Calculations on Al2TeO6 (space group P4_2/mnm) with r²SCAN yield a volume of 9.6 Å³ per atom.
Calculations on L12 PtNi3 (+1.5% biaxial strain in the (001) plane) with r²SCAN yield a volume of 12.0 Å³ per atom.
With r²SCAN, we obtain for Fe3Ru4Si (space group I4/mmm) a volume of 12.8 Å³ per atom.
Calculations on Lu7ZrNiCuGe6 (space group P-1) with r²SCAN yield a volume of 20.4 Å³ per atom.
With MACE-MPA-0 (machine-learned potential), we obtain for PdNi2In (space group P4/mmm) a volume of 14.3 Å³ per atom.
Calculations on ordered BeS0.5Se0.5 (space group P-4m2) (at 1.5 GPa) with r²SCAN yield a volume of 15.6 Å³ per atom.
With TM, we obtain for MgSc2Fe (space group P4/mmm) (+2% biaxial strain in the (001) plane) a volume of 19.3 Å³ per atom.
Calculations on V4Mo2C5 (space group C2/m) with r²SCAN yield a volume of 10.3 Å³ per atom.
Calculations on BaB4S7 (space group Pmn2_1) with r²SCAN yield a volume of 16.8 Å³ per atom.
Calculations on 4H-metallic silver (space group P6_3/mmc) with EAM (force field) yield a volume of 17.1 Å³ per atom. As measured, it has a volume of 18.04 Å³/atom (diffraction).
With PBEsol, we obtain for TaSn2 (space group I4/mcm) a volume of 21.8 Å³ per atom. Experimentally, TaSn2 (Fddd) has a volume of 22.04 Å³/atom (diffraction).
With r²SCAN, we obtain for La3GeN (space group P4/mbm) a volume of 25.4 Å³ per atom.
With HSE06, we obtain for Mn5O8 (space group C2/m) a volume of 10.4 Å³ per atom. Experimentally, it has a volume of 10.42 Å³/atom (diffraction).
With r²SCAN, we obtain for LaF3 (lanthanum(III) fluoride) (space group P6_3cm) a volume of 13.7 Å³ per atom. In experiments on LaF3 (P63cm), the volume is 13.62 Å³/atom (diffraction).
Calculations on Cu2ZnGa2S5 (space group Cm) with MACE-MPA-0+D3(BJ) (machine-learned potential) yield a volume of 18.7 Å³ per atom.
With r²SCAN, we obtain for TiNi8Rh3Pt5Zn2Al13 (space group P1) a volume of 13.0 Å³ per atom.
With PBEsol, we obtain for Cr2TaNbC4 (space group R3m) (R3m order with 20% unlike pairs) a volume of 9.7 Å³ per atom.
Calculations on lanthanum zirconium oxide pyrochlore with HSEsol yield a volume of 13.9 Å³ per atom. Experimentally, La2Zr2O7 (Fd-3m) has a volume of 14.26 Å³/atom (diffraction).
With SCAN, we obtain for VRhSb (space group F-43m) a volume of 18.1 Å³ per atom.
Calculations on AgF2 (space group Pna21) with r²SCAN yield a volume of 14.1 Å³ per atom. Experimentally, AgF2 (Pbca) has a volume of 13.80 Å³/atom (diffraction).
With HSEsol, we obtain for CuPt-ordered InGaSb2 (space group R3m) a volume of 31.0 Å³ per atom.
With r²SCAN, we obtain for BeCdGe2As4 (space group I-4) a volume of 22.4 Å³ per atom.
Calculations on In4GaAlP2As4 (space group P1) with MACE-MPA-0 (machine-learned potential) yield a volume of 26.5 Å³ per atom.
With PBEsol, we obtain for Y2HfN2S2 (space group I4/mmm) a volume of 16.8 Å³ per atom.
Calculations on 1T-molybdenum(IV) telluride with rVV10 yield a volume of 26.6 Å³ per atom. Experimentally, MoTe2 (P63/mmc) has a volume of 24.96 Å³/atom (diffraction).
With PBEsol, we obtain for TiNiGe (space group P-62m) (at 10 GPa) a volume of 12.8 Å³ per atom.
Calculations on YZrCo2 (space group P4/mmm) with r²SCAN yield a volume of 17.8 Å³ per atom.
With r²SCAN, we obtain for ordered Zn0.5Mg0.5Se (space group Pmc2_1) a volume of 24.5 Å³ per atom.
Calculations on K2GaInO4 (space group P2/m) with r²SCAN yield a volume of 13.3 Å³ per atom.
With r²SCAN, we obtain for Sc2Rh5ZnB2 (space group P4/mbm) a volume of 13.1 Å³ per atom.
Calculations on HfTi2Zn2Al2 (space group C2/m) with PBEsol yield a volume of 16.0 Å³ per atom.
Calculations on HfS3 (hafnium trisulphide) (space group Cmcm) (+1% biaxial strain in the (010) plane) with PET-MAD-S 1.6+D3(BJ) (machine-learned potential) yield a volume of 21.0 Å³ per atom.